With r2SCAN meta-GGA, we obtain for YRu2 (space group Fd-3m) a density ρ of 9.12 g/cm3, an energy above the convex hull of competing phases of 27 meV atom⁻¹, an E_coh of 5.86 eV per atom and an electronic DOS g(E_F) of 0.86 per eV per atom.

Calculations on InOs2O6 (space group P4_2/mnm) with r2SCAN meta-GGA yield a V/N of 11 Å3/atom.

Calculations on potassium tetrafluoropalladate(II) (space group P4/mmm) with GGA-PBEsol yield a lowest optical phonon frequency at Γ (imaginary shown as negative) of 101.9 cm^-1.

With PBE+D3(BJ), we obtain for cuprite cuprous oxide (uniaxially strained by +0.5% along [001]) a strain energy of 0.018 meV atom⁻¹ and a σ_uniaxial (tensile > 0) of 0.090 GPa.

Calculations on WTiC2 (space group Pmm2) with PET-MAD-S 1.6 (machine-learned potential) yield a lowest optical phonon frequency at Γ (imaginary shown as negative) of 191.2 cm^-1.

Calculations on hexagonal Li3P (space group P63/mmc) with GGA-PBEsol yield a density ρ of 1.503 g/cm3 and a longest Li bond length in the first coordination shell of 2.733 Å. Measurements on it find a density of 1.43 g/cm³ (hexagonal).

Calculations on AgGaSnSe4 (space group I-4) with HSEsol yield a V/N of 26 Å3/atom.

Calculations on Sc2GaAlN4 (space group R3m) with GGA-PBE yield a CBM effective mass of 0.39 m_e.

Calculations on KTiS2 (space group P-3m1) with GGA-PBEsol yield a density ρ of 3.151 g/cm3, a mean NN distance of 2.622 Å, a unit-cell edge length a of 3.518 Å, a unit-cell parameter c of 7.428 Å and an average K-site bond length (6 nearest neighbors) of 3.071 Å.

Calculations on B2 ScIr with r2SCAN meta-GGA yield a density ρ of 11.86 g/cm3 and an electronic DOS g(E_F) of 0.19 per eV per atom.

With r2SCAN+rVV10, we obtain for BeAl2S4 (space group Fd-3m) a net magnetization of 0.0 Bohr magnetons per atom.

Calculations on Cu2FeGaTe4 (space group P-4m2) with HSE06 hybrid DFT yield a calculated direct band gap of 1.00 eV.

Calculations on ZrHg3SnTe (space group P4/nmm) with r2SCAN meta-GGA yield a density ρ of 9.92 g/cm3, an E_coh of 2.46 eV per atom and an electronic DOS g(E_F) of 0.26 per eV per atom.

Calculations on HfSe2S (space group P2_1/m) (gap: HSE06, wavelength: 589, thickness: 500) with an independent-particle absorption spectrum (r2SCAN+rVV10, shifted to HSE06's gap) yield a calculated optical absorption edge minus bandgap of 0.51 eV, a RI at 589 nm of 3.50 and a birefringence at 589 nm of 1.381.

Calculations on zinc-blende BeS (space group F-43m) with r2SCAN meta-GGA yield a hole eff. mass (directional harmonic avg.) of 0.468 m_e.

With r2SCAN meta-GGA, we obtain for NaBaBO3 (space group C2/m) a density ρ of 4.50 g/cm3, an energy above the convex hull of competing phases of -36 meV atom⁻¹ and an E_coh of 5.71 eV per atom.

With GGA-PBEsol, we obtain for ScMgIr2 (space group Fm-3m) an electron-phonon resistivity ρ_e-ph at room temperature in the lowest-resistivity direction (SOC included) of 5.41 micro-ohm cm, an anisotropy of the resistivity tensor (largest/smallest eigenvalue) with spin-orbit effects of 1, a phonon-limited resistivity at 77 K from the Ziman formula, including spin-orbit coupling of 0.94 micro-ohm cm, a temperature coefficient of resistivity (TCR) due to electron-phonon scattering at room temperature, including spin-orbit interaction of 0.359 % per K, an electron transport lifetime τ_tr at room temperature (Drude model, SOC included) of 22.7 fs and a PBEsol+SOC intraband plasma frequency of 6.32 eV.

With GGA-PBE, we obtain for Pa2Ru2Sn (space group P4/mbm) (compare: mixture) a volume per atom (PBE) of 20.87 Å3/atom and a GGA-PBE formation energy E_form of -0.582 eV per atom.

With DFT-LDA, we obtain for LuAuSn (space group F-43m) a lowest optical phonon frequency at Γ (imaginary shown as negative) of 137.2 cm^-1.

Calculations on D022 tantalum trialuminide (space group I4/mmm) with WC yield a near-Fermi-level density of states (DOS, window half-width ≈ 0.4 eV) of 0.186 states/eV per atom.

With GGA-PBE, we obtain for rock-salt strontium telluride (-1.2% (110) biaxial strain) a hole eff. mass (directional harmonic avg.) of 0.347 m_e, a strain energy of 2.320 meV atom⁻¹ and an average in-plane stress (tensile positive) of -0.799 GPa.

Calculations on Cs4MoO5 (space group I4) with r2SCAN meta-GGA yield a r2SCAN-calculated ε_inf of 3.26.

With r2SCAN meta-GGA, we obtain for Sc2CO (space group P4/mmm) a density ρ of 4.14 g/cm3, an E_coh of 6.73 eV per atom and an electronic DOS g(E_F) of 0.10 per eV per atom.

Calculations on Na3Li5O4 (space group P-43m) with GGA-PBEsol yield a calculated electronic band gap of 3.4 eV.

With r2SCAN+rVV10, we obtain for Li3Mn2ZnP3 (space group Imm2) a density ρ of 3.33 g/cm3, an energy above the convex hull of competing phases of 36 meV atom⁻¹ and an E_coh of 3.36 eV per atom.

With RPBE, we obtain for SiGeO4 (space group I4_1md) a CBM effective mass of 0.38 m_e.

With MS2, we obtain for ZnTe (space group F-43m) (at 4.5 GPa) a V/N of 26 Å3/atom. When ZnTe (F-43m) at ambient pressure is measured, the volume is 28.22 Å³/atom (diffraction).

With r2SCAN meta-GGA, we obtain for BiGaO3 (space group P4mm) a density ρ of 8.43 g/cm3, an energy above the convex hull of competing phases of 32 meV atom⁻¹ and an E_coh of 4.36 eV per atom.

Calculations on Co4Ni5H (space group I4/mmm) (double counting: fixed, kelvin: 600) with PBEsol+DMFT at 600 K with a fixed double counting yield a magnetic-ion share of the DMFT DOS at the gap edge where that share is smaller (0 if gapless or if a wide band sets the gap) of 0.0 % and an average long-lived magnetic moment of the Co atoms from DMFT of 1.0 μB.

With r2SCAN meta-GGA, we obtain for Na2FeTiO4 (space group P2/m) (remark: the magnetic order is undecided) a maximum atomic magnetic moment μ_max of 3.55 μB, a magnetization of 0.00 T and an energy by which FM order is favored over the best competing order of 0.0 meV per magnetic atom.

With HSE06 hybrid DFT, we obtain for lithium niobate (space group Pnma) an electronic part of the relative permittivity (ε_el) of 5.22, a minimum optical phonon frequency at q = 0 of -178 cm^-1 and a maximum zone-center phonon frequency with LO-TO splitting of 910 cm^-1. As measured, LiNbO3 (R3c) has an electronic permittivity of 4.5 (single crystal, at 1060 nm, square of refractive index at 1.06 um).

Calculations on Rb2HfSe3 (space group C2/m) with r2SCAN+rVV10 yield a net magnetization of 0.0 Bohr magnetons per atom.